TaRuN (P4/nmm, No. 129) was studied in PET-OMat-S (machine-learned potential), where its minimum optical phonon frequency ω_min at the Γ point (imaginary modes negative) equals 70.20 cm^-1.

Within GGA-PBEsol, HfNbCN (I4_1md, No. 109) is found to have a minimum optical phonon frequency ω_min at the Γ point (imaginary modes negative) of 151.3 cm^-1.

Experimentally, Ta2C (P-3m1) has a resistivity of 49 μΩ cm (293 K). Within GGA-PBEsol, α-Ta2C (P-3m1, No. 164) is found to have a minimum optical phonon frequency ω_min at the Γ point (imaginary modes negative) of 129.0 cm^-1, a ρ_ph(300 K) in the ab plane of 15.96 micro-ohm cm, a 300 K lattice-scattering resistivity along c of 12.96 micro-ohm cm, an electron-phonon coupling parameter of 0.180 and an electronic MFP λ_e (T = 300 K) of 17.78 nm.

When SiC (P63mc) is measured, the electronic permittivity is 6.78 (4-layer polytype, along c, fit to measured refractive indices). Within PBE+D3(BJ), 4H-SiC (started as P63mc (form 1)) is found to have a minimum optical phonon frequency ω_min at the Γ point (imaginary modes negative) of 190.5 cm^-1 and a mean high-frequency relative permittivity of 7.068.

NaZnP (F-43m, No. 216) was studied in r²SCAN, where its minimum optical phonon frequency ω_min at the Γ point (imaginary modes negative) equals 168.1 cm^-1.

L11 PtCu (R-3m) (+3% biaxial strain in the (0001) plane, other dimensions held) was studied in PET-MAD-S 1.6 (machine-learned potential), where its minimum optical phonon frequency ω_min at the Γ point (imaginary modes negative) equals 111.7 cm^-1.

PbHfO2S (P4/mmm, No. 123) (at 12 GPa) was studied in GGA-PBEsol, where its minimum optical phonon frequency ω_min at the Γ point (imaginary modes negative) equals -113.2 cm^-1.

InAg4Cd2Sn (R-3m, No. 166) was studied in PET-OMAD-S (machine-learned potential), where its minimum optical phonon frequency ω_min at the Γ point (imaginary modes negative) equals 31.51 cm^-1.

NiAs-type TiAs (P63/mmc) was studied in LDA, where its minimum optical phonon frequency ω_min at the Γ point (imaginary modes negative) equals 193.8 cm^-1.

Within PET-OMat-S (machine-learned potential), Ca2HgSb (Fm-3m, No. 225) is found to have a minimum optical phonon frequency ω_min at the Γ point (imaginary modes negative) of 69.01 cm^-1.

LiScS2 (R-3m, No. 166) (at 2 GPa) was studied in GGA-PBEsol, where its minimum optical phonon frequency ω_min at the Γ point (imaginary modes negative) equals 213.5 cm^-1, its orientation-averaged phonon thermal conductivity at 300 K equals 7.160 W/(m K), its lattice thermal conductivity κ_⊥ (normal to c) at 300 K equals 9.126 W/(m K), its lattice thermal conductivity κ_L along c at 300 K equals 3.230 W/(m K) and its average κ_L at 300 K (isotopically pure) equals 7.237 W/(m K).

In2AlN3 (P-3m1, No. 164) (+3% shear strain between [0001] and [11-20]) was studied in GGA-PBEsol, where its minimum optical phonon frequency ω_min at the Γ point (imaginary modes negative) equals 108.6 cm^-1, its orientation-averaged phonon thermal conductivity at 300 K equals 7.239 W/(m K), its lattice thermal conductivity κ_⊥ (normal to c) at 300 K equals 7.301 W/(m K), its lattice thermal conductivity κ_L along c at 300 K equals 7.114 W/(m K) and its average κ_L at 300 K (isotopically pure) equals 7.243 W/(m K).

Within GGA-PBEsol, Ruddlesden-Popper Sr2TiO4 (-3% biaxial strain in the (001) plane) is found to have a minimum optical phonon frequency ω_min at the Γ point (imaginary modes negative) of 127.9 cm^-1.

Ge2SnSe2Te (Imm2, No. 44) was studied in PET-MAD-S 1.6 (machine-learned potential), where its minimum optical phonon frequency ω_min at the Γ point (imaginary modes negative) equals -108.0 cm^-1.

Within PET-OMAD-S (machine-learned potential), Rb3TaO8 (I-42m, No. 121) is found to have a minimum optical phonon frequency ω_min at the Γ point (imaginary modes negative) of 32.87 cm^-1.

Within SevenNet-0 (machine-learned potential), Pb2TiRuO6 (Pmm2, No. 25) is found to have a minimum optical phonon frequency ω_min at the Γ point (imaginary modes negative) of 14.12 cm^-1.

Within GGA-PBEsol, zircon (ZrSiO4) (at 20 GPa) is found to have a minimum optical phonon frequency ω_min at the Γ point (imaginary modes negative) of -54.24 cm^-1.

Within MACE-MPA-0 (machine-learned potential), Ru2GeTa (P4/mmm, No. 123) is found to have a minimum optical phonon frequency ω_min at the Γ point (imaginary modes negative) of 120.6 cm^-1.

Within LDA, WRu2Al (Fm-3m, No. 225) is found to have a minimum optical phonon frequency ω_min at the Γ point (imaginary modes negative) of 149.1 cm^-1.

Nb2TaC3 (P-3m1, No. 164) was studied in r²SCAN, where its minimum optical phonon frequency ω_min at the Γ point (imaginary modes negative) equals 114.0 cm^-1.

KScTe2 (R-3m) was studied in LAK, where its minimum optical phonon frequency ω_min at the Γ point (imaginary modes negative) equals 91.06 cm^-1.

Within rigid-ion Morse (force field), CaSrZr2O6 (Amm2, No. 38) is found to have a minimum optical phonon frequency ω_min at the Γ point (imaginary modes negative) of -69.89 cm^-1.

PbSnSSe (R3m, No. 160) was studied in GGA-PBE, where its minimum optical phonon frequency ω_min at the Γ point (imaginary modes negative) equals 25.11 cm^-1.

Within PBE+D3(BJ), NaCl-type BaS (+0.8% biaxial strain in the (001) plane) is found to have a minimum optical phonon frequency ω_min at the Γ point (imaginary modes negative) of 141.0 cm^-1.

PdAuInSb (P3m1, No. 156) was studied in GGA-PBEsol, where its minimum optical phonon frequency ω_min at the Γ point (imaginary modes negative) equals 75.80 cm^-1, its ρ_ph(300 K) in the ab plane equals 12.80 micro-ohm cm, its 300 K lattice-scattering resistivity along c equals 22.31 micro-ohm cm, its electron-phonon coupling parameter equals 0.430 and its electronic MFP λ_e (T = 300 K) equals 9.039 nm.

Within PET-MAD-S 1.6 (machine-learned potential), MgZnSe2 (P3m1, No. 156) is found to have a minimum optical phonon frequency ω_min at the Γ point (imaginary modes negative) of 56.27 cm^-1.

YGa2 (P6/mmm, No. 191) (-2.25% biaxial strain in the (11-20) plane) was studied in GGA-PBEsol, where its minimum optical phonon frequency ω_min at the Γ point (imaginary modes negative) equals 41.95 cm^-1.

B1 ZrN (-1.5% biaxial strain in the (001) plane) was studied in WC, where its minimum optical phonon frequency ω_min at the Γ point (imaginary modes negative) equals 485.1 cm^-1.

Within MACE-MPA-0 (machine-learned potential), AlB2-type NbB2 (P6/mmm) (+1% uniaxial strain along [0001]) is found to have a minimum optical phonon frequency ω_min at the Γ point (imaginary modes negative) of 349.2 cm^-1.

Within LDA, D022 TiAl3 (I4/mmm, No. 139) is found to have a minimum optical phonon frequency ω_min at the Γ point (imaginary modes negative) of 204.7 cm^-1.

Within GGA-PBEsol, Nowotny–Juza LiZnP (-1% uniaxial strain along [001]) is found to have a minimum optical phonon frequency ω_min at the Γ point (imaginary modes negative) of 237.7 cm^-1, an orientation-averaged phonon thermal conductivity at 300 K of 10.07 W/(m K), a lattice thermal conductivity κ_⊥ (normal to c) at 300 K of 10.09 W/(m K), a lattice thermal conductivity κ_L along c at 300 K of 10.02 W/(m K) and an average κ_L at 300 K (isotopically pure) of 10.29 W/(m K).

Within GGA-PBEsol, GaIn2As2Sb (I-4m2) is found to have a minimum optical phonon frequency ω_min at the Γ point (imaginary modes negative) of 33.04 cm^-1.